Q: What does r2SCAN+U give for BaNd2NiO5 (Immm)?
A: The separation of the two highest valence bands in the VBM spin channel is 0.22 eV.

Task: estimate the DFT-r2SCAN result for Ta2Nb3Al (Cmmm) (remark: metallic, and in good metals electrons carry most of the heat).
Answer: ratio of bulk modulus to shear modulus 3.52, longitudinal wave speed c_L 4.81 km/s, sound velocity v_T (shear mode) 2.19 km/s, mean sound velocity v_m 2.46 km/s, θ_D 282 K and minimum phonon thermal conductivity 0.75 W m-1 K-1

Task: estimate the DFT-r2SCAN result for YCu6Al5 (Fddd).
Answer: nearest-neighbour Cu–Al distance 2.48 Å, nearest-neighbour Cu–Cu distance 2.49 Å and nearest-neighbour Y–Cu distance 3.11 Å

Task: estimate the r2SCAN+U shifted to the HSE06 gap result for NaCr(SO4)2 (C2/m).
Answer: 589 nm refractive index along an indicatrix axis inclined at 26° to a 1.68, refractive index for 589 nm light polarised at an angle of 9° to the b-axis 1.70 and 589 nm refractive index for polarization 25° off the c-axis 1.70

Task: estimate the DFT-HSE06 result for AgVOF4 (P2_1/c).
Answer: computed minimum direct band gap 3.35 eV

Task: estimate the DFT-r2SCAN result for Na2BO2(OH) (Pnma).
Answer: ratio of bulk modulus to shear modulus 3.45, longitudinal wave speed c_L 5.50 km/s, sound velocity v_T (shear mode) 2.52 km/s, mean sound velocity v_m 2.84 km/s, θ_D 386 K and minimum phonon thermal conductivity 1.2 W m-1 K-1

Task: estimate the r2SCAN and HSE06 result for Gd3CuO6 (P-1).
Answer: highest polar LO phonon frequency 677 cm⁻¹

Q: What does r2SCAN+rVV10 give for La2SnO5 (P6_3/mmc)?
A: The average volume per atom is 16.8 Å3/atom.

Q: What does r2SCAN+U give for BiFeO3 (R-3)?
A: The V_zz at the O nucleus is 7.76 ×10²¹ V/m², the EFG asymmetry parameter η at the O site is 0.52, the O quadrupolar coupling magnitude is 4.80 MHz and the highest NQR transition frequency for O is 1.37 MHz.

Task: estimate the DFT-r2SCAN result for MgSnF6 (R-3).
Answer: effective mass of electrons in the (001) plane 0.70 m₀ and electron effective mass along [001] 0.65 m₀

Task: estimate the r2SCAN+rVV10 result for tetragonal TeO2 (110)/trigonal CaI2 (0001).
Answer: W_sep 0.21 J/m², minimum interfacial distance 2.25 Å and interface dipole -0.43 eV

Q: What does DFT-r2SCAN give for KC2N3 (P2_1/c)?
A: The conduction-band effective mass 2° off the bc-plane normal is 9.0 m₀ and the electron effective mass along a direction 2° from [001] is 30 m₀.

Task: estimate the RPBE result for CaGa2O4 (Pna21).
Answer: average volume per atom 14.1 Å3/atom
Experiment gives it a volume of 12.69 Å³/atom (diffraction).

Q: What does r2SCAN shifted to the HSE06 gap give for RbKTi4(PO4)6 (R-3)?
A: The direct absorption onset at α = 1 μm⁻¹ is 4.60 eV, the computed absorption onset relative to the band gap is 0.10 eV, the direct absorption onset at α = 10 μm⁻¹ is 4.71 eV, the absorption coefficient at 589 nm from direct transitions is 0.00 per μm and the photovoltaic efficiency limit of a 0.5 μm film from direct optical transitions is 0.0 %.

Task: estimate the r2SCAN+rVV10 result for C12H8FeN2 (P2_1/m).
Answer: average volume per atom 9.8 Å3/atom
As measured, C12H8FeN2 (P21/m) has a volume of 10.34 Å³/atom (120 K, diffraction).

Q: What does DFT-PBEsol give for CuGaZn (P4/nmm) (on the lattice of CuGaAl)?
A: The electron-phonon resistivity at 300 K is 6.4 μΩ cm.